Computed values

r2SCAN+rVV10 run on Au1 Na1 Te1 (P6_3/mmc, No. 194) finished: theoretical band-gap energy (incl. SOC) = 0.00 eV
HSE06 run on Al2 La8 Lu1 O24 Sc5 (P-1, No. 2) finished: theoretical band-gap energy (incl. SOC) = 5.92 eV
r2SCAN run on Au2 Cu2 Mg2 Sc1 Zr1 (P-4m2, No. 115) finished: theoretical band-gap energy (incl. SOC) = 0.00 eV
r2SCAN run on Mo8 Nb2 W1 (C2/m, No. 12) finished: theoretical band-gap energy (incl. SOC) = 0.00 eV
HSE06 run on AlP0.923N0.077 (F-43m, No. 216), random mixed crystal finished: theoretical band-gap energy (incl. SOC) = 2.13 eV, theoretical band-gap bowing = 4.43 eV
r2SCAN run on Fe2 Hf3 (P4/mmm, No. 123) finished: theoretical band-gap energy (incl. SOC) = 0.00 eV
HSE06 run on Co2 Pd1 Te6 (P-31m, No. 162) finished: theoretical band-gap energy (incl. SOC) = 0.00 eV
r2SCAN+rVV10 run on Bi2 Ce4 Fe1 (I4/mmm, No. 139) finished: theoretical band-gap energy (incl. SOC) = 0.00 eV
r2SCAN run on Mn1 Pd14 Te1 (Amm2, No. 38) finished: theoretical band-gap energy (incl. SOC) = 0.00 eV
r2SCANh run on P32 Si8 Sn7 Ti1 Zn16 (P-4, No. 81) finished: theoretical band-gap energy (incl. SOC) = 1.63 eV, crystallographic density Dx = 3.96 g cm⁻³, formation energy ΔEcp relative to the most competing phases = 30 meV/atom
r2SCAN+rVV10 run on Ag1 Bi1 Ge1 Te3 (Imm2, No. 44) finished: theoretical band-gap energy (incl. SOC) = 0.00 eV
r2SCAN run on Mo3Ir (Pm-3n) finished: theoretical band-gap energy (incl. SOC) = 0.00 eV [observed: band gap 0 eV (a metal, no gap)]
HSE06 run on YNb0.1Ta0.9O4 (C2/c, No. 15), random mixed crystal finished: theoretical band-gap energy (incl. SOC) = 5.46 eV
r2SCAN run on Au1 C2 Hf4 (Cmcm, No. 63) finished: theoretical band-gap energy (incl. SOC) = 0.00 eV
HSE06 run on In1 La1 P2 Pd5 (P4/mmm, No. 123) finished: theoretical band-gap energy (incl. SOC) = 0.00 eV
r2SCAN run on La5 Sn3 Sr1 (P6_3/mcm, No. 193) finished: theoretical band-gap energy (incl. SOC) = 0.00 eV
r2SCAN run on Ba1 Mg1 Sn6 (P4/mmm, No. 123) finished: theoretical band-gap energy (incl. SOC) = 0.00 eV
r2SCAN run on La2Mg4PtCu (Amm2) finished: theoretical band-gap energy (incl. SOC) = 0.00 eV
HSE06 run on La2 P1 Pt2 Sb1 (P3m1, No. 156) finished: theoretical band-gap energy (incl. SOC) = 0.00 eV
HSE06+D3 run on PtRuP8F24 (C2) finished: theoretical band-gap energy (incl. SOC) = 2.99 eV, crystallographic density Dx = 2.93 g cm⁻³, formation energy ΔEcp relative to the most competing phases = 86 meV/atom
HSE06 run on PbZr0.5Hf0.5O3 (Pbam), random alloy finished: theoretical band-gap energy (incl. SOC) = 3.53 eV, theoretical band-gap bowing = 0.00 eV
HSE06 run on La2TaN3 (C2/c) finished: theoretical band-gap energy (incl. SOC) = 0.00 eV
r2SCAN run on Hg4 Li1 Mg1 Sc2 (R-3m, No. 166) finished: theoretical band-gap energy (incl. SOC) = 0.00 eV
r2SCAN run on Al3 Au3 Mn2 (P6_3/mcm, No. 193) finished: theoretical band-gap energy (incl. SOC) = 0.00 eV